First-principles data

Formula	Space group	System	measured	Theory	Remark	Result
Ag2Cu2Sn	P21/m	-	-	r2SCAN+rVV10	-	shear modulus 25 GPa; Young's modulus of elasticity 71 GPa
Ge3Yb2Zn3 (010)	C2/m	Ge3Yb2Zn3-terminated, with Ge3Yb2Zn3 beneath	-	r2SCAN	-	mean tensile surface stress (τ_11 + τ_22)/2 1.0 N/m
stannite Cu2HgSiTe4	I-42m	Sm on Hg's site, in the growth that favours it most	-	r2SCAN+rVV10 with HSE06 band edges	-	defect formation energy of the +1 charge state for E_F at the valence band edge 1.31 eV; defect formation energy of the 0 charge state for E_F at the valence band edge 2.15 eV
BiMgO3	P21/c	electrons	-	HSE06 + SOC	-	max. power factor/τ (T = 300 K) 12 ×10¹⁰ W/(m K² s); max. power factor/τ (T = 600 K) 33 ×10¹⁰ W/(m K² s); max. power factor/τ (T = 900 K) 51 ×10¹⁰ W/(m K² s)
Ti2NbPd	Fm-3m	(210) surface	-	r2SCAN	-	surface energy per unit area 2.2 J m⁻²
cubic Na3S4Sb	-	-	-	r2SCAN	elastically unstable	crystallographic density D_x 2.87 g cm⁻³
CoRu2O6	Cmmm	-	-	r2SCAN+U	-	stiffness coefficient c11 416 GPa; stiffness coefficient c12 26.0 GPa; stiffness coefficient c13 168 GPa; stiffness coefficient c22 418 GPa; stiffness coefficient c23 184 GPa; stiffness coefficient c33 403 GPa
GeInPt5	P4/mmm	-	-	PET-MAD-S 1.6 (machine-learned potential)	without LO-TO splitting	top zone-centre optical mode 226 1/cm
orthorhombic ZrGe2(010)/cubic TaN(100) junction, coincidence cell 2	-	-	-	r2SCAN+rVV10	-	work of separation 2.46 J m⁻²; minimum interfacial distance 2.69 angstrom; contact potential difference 2.01 eV
phenacite (Be2O4Si)	-	-	band gap 8.5 eV (single crystal, 300 K, estimate from VUV reflection and luminescence excitation spectra)	B3LYP	-	theoretical electronic band gap 8.2 eV
As4B3Ga3Sb2	P3m1	-	-	r2SCAN	-	atomic volume 20 Å^3/atom
Ba5GaO11Rh2	Pnma	-	-	r2SCAN	-	electron effective mass along b 6.2 m0; electron mass parallel to the c-axis 8.5 m0
Cl3Ga	R-3	P = 3 GPa	-	TASK	-	theoretical direct band gap 5.260 eV
Mn3Ru13	Amm2	-	-	r2SCAN	-	shear modulus 153 GPa; Young's modulus of elasticity 382 GPa
BaBi2F12	P1	-	-	r2SCAN and r2SCAN+rVV10	signs depend on the cell's orientation	ionic Pockels tensor component r33^ion -3.62 pm/V; ionic Pockels tensor component r13^ion -3.28 pm/V; ionic Pockels tensor component r23^ion -2.53 pm/V; ionic Pockels tensor component r12^ion 2.58 pm/V; ionic Pockels tensor component r11^ion 2.16 pm/V; ionic Pockels tensor component r51^ion -1.37 pm/V
double perovskite La2O6PtZn	-	La antisite on the Pt site (La_Pt), under the most favorable growth conditions for the defect	-	r2SCAN with HSE06 band edges	further charges may be stable	defect formation energy of the +1 charge state for E_F at the valence band edge 4.45 eV; defect formation energy of the -1 charge state for E_F at the valence band edge 4.04 eV